Calculated properties

Formula, Symmetry, System, measured, Method, Result
orthorhombic PrNi5As3, No. 63, -, -, "a learned potential, quasi-harmonic to first order, on a structure that the potential relaxed and DFT didn't", "direction-averaged linear CTE at 300 K (MLIP) 11.6 ppm/K; average Grüneisen parameter at 300 K from a machine-learning potential 1.93; thermal pressure coefficient at 300 K from a machine-learning potential 5.10 MPa/K; linear thermal expansion coefficient along the a axis at 300 K from a machine-learning potential 19.8 ppm/K; linear thermal expansion coefficient along the b axis at 300 K from a machine-learned potential 10.1 ppm/K; αc (300 K, MLIP) 4.8 ppm/K"
orthorhombic KCuTiTe3, No. 20, -, -, DFT-r2SCAN, average volume per atom 33.1 A^3/atom
monoclinic Cu2SiS3, No. 9, -, band gap = 2.56 eV (powder), DFT-HSE06, calculated bandgap 2.46 eV
tetragonal TiSi2C3, No. 119, (001) plane strained biaxially by +3%, -, DFT-PBE, average volume per atom 11.8 A^3/atom
GaAs containing 2×10¹⁶ mercury atoms/cm³ at a strain of +0.6%, -, -, -, VASP (PBEsol), EB 23.9 meV; root-mean-square radius 3.92 nm
monoclinic Rb2LiVO4, No. 9, -, "Rb2LiVO4 (orthorhombic Cmc21): band gap = 3.8 eV (powder, UV-vis-NIR diffuse reflectance)", DFT-HSE06, calculated bandgap 5.59 eV
monoclinic MgNi2MnO4, No. 3, -, -, r2SCAN+U, density 5.63 g/cm³; decomposition energy (negative if stable) 17 meV atom⁻¹
α-Ti, P63/mmc, at 3 GPa, Ti (P63/mmc) at ambient pressure: plasma energy = 2.52 eV (Drude fit by eye to infrared optical constants), DFT-r2SCAN, "density of states within about 0.2 eV of the Fermi energy 0.880 states/eV per atom; directionally averaged bare plasma frequency 3.983 eV; basal-plane Drude plasma energy ħω_p 3.915 eV; bare c-axis plasma frequency ωp,c 4.116 eV; orientation-averaged ρλ product 11.89 10⁻¹⁶ Ω m²; basal-plane resistivity scaling figure of merit (ρ0λ) 12.92 10⁻¹⁶ Ω m²"